Computed values

- Ca3Ir4Ge4 (I-43m): PBEsol+SOC superconducting gap 0.48 meV, gap spread 20 %, London penetration depth 130 nm, coherence length 51 nm, Sommerfeld coefficient with phonon enhancement 32 mJ/(K² mol of formula units), states of both spins at Fermi level 0.73 per eV per atom; vs lab value: Sommerfeld coefficient 25 mJ/(mol K²) (roughly, at low temperatures, from the heat capacity, on a polycrystal)